{"formula": "CuGaNi", "sg": "P4mm, No. 99", "xc": "r²SCAN", "cell volume per atom [Å³/atom]": 11.8}
{"formula": "wurtzite MgS", "sg": "P63mc", "xc": "PET-OMat-S (machine-learned potential)", "softest optical mode frequency at q = 0 (negative if unstable) [1/cm]": 86.95, "average lattice thermal conductivity at 300 K [W/(m·K)]": 33.62, "κ_ph(300 K) perpendicular to the c axis [W/(m·K)]": 32.77, "lattice thermal conductivity κ_L along c at 300 K [W/(m·K)]": 35.32, "orientation-averaged phonon thermal conductivity at 300 K for isotopically pure material [W/(m·K)]": 35.29}
{"formula": "Na2CaSiO4", "sg": "I-4", "lab value": "Na2CaSiO4 (isometric, P213): density = 2.79 g/cm³", "xc": "r²SCAN", "volumetric mass density [g/cm3]": 2.61, "E_hull (compound itself excluded from the hull) [meV/atom]": 66, "crystal binding energy relative to isolated atoms [eV per atom]": 5.20}
{"formula": "CdLi2S4Si", "sg": "I-4, No. 82", "xc": "r²SCAN", "r2SCAN high-frequency relative permittivity": 4.34}
{"formula": "ordered Hf0.75Ti0.25", "sg": "Pm-3m, No. 221", "xc": "RPBE", "D(E) averaged from about 0.4 eV below to about 0.4 eV above E_F [states/eV per atom]": 1.594}
{"formula": "HgIn5Pt6", "sg": "Imm2, No. 44", "xc": "r²SCAN", "net spin moment [μB per atom]": 0.00}
{"formula": "B14Se5", "sg": "C2, No. 5", "xc": "r2SCAN+rVV10", "enthalpy of formation [eV per atom]": -0.16}
{"formula": "CGaMn3", "sg": "Pm-3m, No. 221", "case": "(100) surface plane", "xc": "PET-MAD", "ΔE_ads of undissociated H2 (relaxed and computed with an ML potential) [eV]": -0.35}
{"formula": "BiSbSe3", "sg": "R3m, No. 160", "case": "2D sheet, 1 monolayer", "xc": "PBE+D3(BJ)", "energy of cleavage [J m⁻²]": 0.41}
{"formula": "β-Li2O3Sn", "lab value": "density = 4.98 g/cm³ (β, single crystal, X-ray density, X-ray diffraction)", "xc": "r²SCAN", "volumetric mass density [g/cm3]": 5.03, "E_hull (compound itself excluded from the hull) [meV/atom]": -45, "crystal binding energy relative to isolated atoms [eV per atom]": 4.55}
{"formula": "Al with 0.15% Ca, 120 nm grains and Σ5(310) boundaries", "xc": "VASP (PBEsol) with Borisov's relation", "host-metal activation energy in the covered boundary [eV]": 1.31, "residual solute content in the grains [at%]": 0.044, "segregation energy E_seg [eV]": -1.36, "common logarithm of the failure time t_f in hours": 3.61}
{"formula": "ordered In0.75Ga0.25P", "sg": "P-4m2, No. 115", "lab value": "In0.75Ga0.25P (P63mc): band gap = 1.6 eV (nanostructure, 10 K, photoluminescence assigned to band-to-band emission)", "xc": "DFT-LDA", "calculated minimum direct band gap [eV]": 0.736}